compound & symmetry & system & theory & remark & result & lab value \\
\hline
Sb$_2$Se$_2$Te & R3m, #160 & Br$_\text{Se}$ center (6-fold site), sublattice concentration 1/14 & PBEsol+D3 & doubtful: the k-points may have missed a band edge, or a crossing of bands & theoretical widest gap near the Fermi level 0.505 eV & - \\
CdZn5O6 & C222 & S substituting for O (next to 1 Cd and 3 Zn), 1 in 12 & GGA-PBEsol & - & theoretical widest gap near the Fermi level 0.270 eV; theoretical gap between filled and empty levels 0.270 eV & - \\
K$_6$CuSi$_2$O$_8$ & P$\bar{1}$, #2 & P$_\text{O}$ center (site 4 of 4), sublattice concentration 1/16 & HSE & - & theoretical widest gap near the Fermi level 1.606 eV; largest spin moment on one atom 0.683 μB & - \\
SrP$_2$ & P2$_1$/c, #14 & Pb$_\text{P}$ center (site 1 of 3), sublattice concentration 1/24 & PBEsol+D3(BJ) & - & theoretical widest gap near the Fermi level 0.425 eV; theoretical gap between filled and empty levels 0.000 eV & undoped SrP2 (P21/c): band gap = 1.3 eV (UV-vis spectroscopy) \\
CaMnF$_6$ & P312, #149 & - & HSE & - & theoretical widest gap near the Fermi level 5.536 eV; theoretical gap between filled and empty levels 5.536 eV; largest spin moment on one atom 2.652 μB & - \\